Within a dielectric-dependent hybrid+SOC, a β-Al0.75Ga1.25O3/β-Al1.25Ga0.75O3 heterostructure grown on β-Al0.75Ga1.25O3(010) (remark: this method failed a lab check: barrier for holes) is found to have a hole barrier from the first layer into the second of 0.0783 eV.

Within r²SCAN, Al4Ge2Mg2Rh (space group I4/mmm, no. 139) is found to have an interband ε2 (0.5 eV) of 16, an interband ε2 (0.75 eV) of 18, an interband ε2 (1 eV) of 10, an interband ε2 (1.25 eV) of 11, an interband ε2 (1.5 eV) of 10 and an interband ε2 (2 eV) of 21.

HfNb3Ti (space group Cmcm, no. 63) was studied in r²SCAN, where its mean Bader basin volume (Hf) equals 17.5 Å³, its mean Bader basin volume (Ti) equals 12.7 Å³ and its mean Bader basin volume (Nb) equals 21.0 Å³.

Within r²SCAN, HfPt3Zn2 (space group P-3m1, no. 164) is found to have a reflectance (450 nm) of 37 %, a reflectance (550 nm) of 48 %, a reflectance (633 nm) of 63 % and a reflectance (650 nm) of 64 %.

Within r²SCAN with HSE06 band edges, substitutional phosphorus on the silicon site in baghdadite (Ca3O9Si2Zr) (at (0.4, 0.14, 0.81) on a 4e lattice site) (remark: further charges may be stable) is found to have an emission width at 300 K (hole capture at charge 0) of 0.73 eV.

Within PBEsol, AlBa4Zn (space group P4/mmm, no. 123) is found to have a phonon-limited resistivity at 300 K of 50 μΩ cm.

LaLuO6Y2 (space group P3m1, no. 156) was studied in PBEsol, where its lowest optical phonon at the zone centre (negative if imaginary) equals 67.79 cm⁻¹, its mean electronic relative permittivity equals 4.666, its long-wavelength refractive index (mean over directions) equals 2.160 and its birefringence (extraordinary less ordinary index) equals -0.031.

B2GaN2P (space group I-4m2, no. 119) was studied in PBEsol, where its formation energy equals -0.4 eV per atom.

Within HSE06, BaCaAs2 (space group P-6m2) is found to have an electronic permittivity of 7.11, a refractive index of 2.67, a birefringence of 0.569, a reflectance below the gap of 0.207 and an electronic polarisability of 19.9 Å³ per formula unit.

GeSc4SeTe2 (space group P2/m, no. 10) was studied in r²SCAN, where its states at the Fermi level per eV per atom of its element (Sc 3d) equals 0.77, its states at the Fermi level per eV per atom of its element (Ge 4s) equals 0.004, its states at the Fermi level per eV per atom of its element (Ge 4p) equals 0.070, its states at the Fermi level per eV per atom of its element (Te 5s) equals 0.003, its states at the Fermi level per eV per atom of its element (Te 5p) equals 0.072 and its states at the Fermi level per eV per atom of its element (Se 4p) equals 0.039.

Within r²SCAN, Ga2O6Sr3 (space group I4/mmm, no. 139) (remark: without LO-TO splitting) is found to have a highest zone-center phonon of 652 cm⁻¹.

Ge4La2Pd3Sc (space group P-4m2, no. 115) was studied in r²SCAN, where its absorption of a small sphere in water (400 to 700 nm) equals 18 μm²/μm³ and its absorption of a small sphere in water (700 to 1350 nm) equals 6.7 μm²/μm³.

C3NZr6 (space group C2, no. 5) was studied in rVV10, where its density of states within about 0.2 eV of the Fermi level equals 0.476 states/eV per atom.

Br2K4O (space group I4/mmm, no. 139) was studied in r²SCAN+SOC, where its undoped conductivity over relaxation time (a, 900 K) equals 0.0023 ×10¹⁸ per Ω m s and its undoped conductivity over relaxation time (c, 900 K) equals 0.0015 ×10¹⁸ per Ω m s.

Within r²SCAN, GeO2Y2 (space group I4/mmm, no. 139) is found to have a bulk modulus of 72 GPa.

Chevrel-phase Mo3Te4 (uniaxial strain ε = -1% along [0001]) was studied in HSE06, where its volume equals 26 Å³ per atom. When unstrained Mo3Te4 (R-3) is measured, the volume is 24.94 Å³/atom (293 K, diffraction).

the (10-10) Al3Hf3NiPt2 surface (space group P-62m, no. 189) (6.1 Å thin film) was studied in LDA (remark: doubtful: it includes the strain energy of another functional's geometry), where its surface energy equals 2.6 J/m².

Within r²SCAN, the (110) surface of TbCrO4 (terbium chromate(V)) (space group I41/amd, no. 141) (top layer 2 O, then TbCr, pattern: 2 of 2 that end so) is found to have a surface energy of 0.8 J/m².

Within r²SCAN+rVV10, C28H8F10S4 (space group P-1, no. 2) is found to have a mean Bader basin volume (C) of 9.5 Å³, a mean Bader basin volume (H) of 6.1 Å³, a mean Bader basin volume (S) of 24.2 Å³ and a mean Bader basin volume (F) of 15.1 Å³.

Within r²SCAN, AlGa3Mg (space group Cmce, no. 64) is found to have a unscreened plasma energy of free electrons of 5.47 eV, a least unscreened plasma energy over polarisations of 5.40 eV, a lowest plasmon of 13.82 eV, a plasmonic quality −ε1/ε2 at 633 nm of 1.0, a sunlight absorbed by an opaque piece of 18 % and a daylight through a 10 nm film of 8 %.

BaO3Sb (space group R-3, no. 148) was studied in r²SCAN, where its hole mass (harmonic mean over directions) equals 0.629 m_e and its highest zone-centre vibration of the computed cell equals 606.5 cm⁻¹.

Within r²SCAN, the 119Sn nuclear gamma resonance (NGR) spectrum of FeMn2Sn (space group Imm2, no. 44) is found to have an isomer shift against CaSnO3 or SnO2 (Sn) of 1.43 mm/s, a quadrupole splitting (Sn) of -0.21 mm/s, a field gradient Vzz (Sn) of 2.53 ×10²¹ V/m² and a field gradient's asymmetry (Sn) of 0.11.

Within r²SCAN, a random alloy of MnAl0.25Ga0.75 (space group P4/mmm) is found to have a mean sizes of spin moments in atomic spheres (Mn) of 3.37 μB.

Within r²SCAN, the (11-20) Co8HfMnTi2 surface (space group R3m, no. 160) is found to have a work function of 4.2 eV.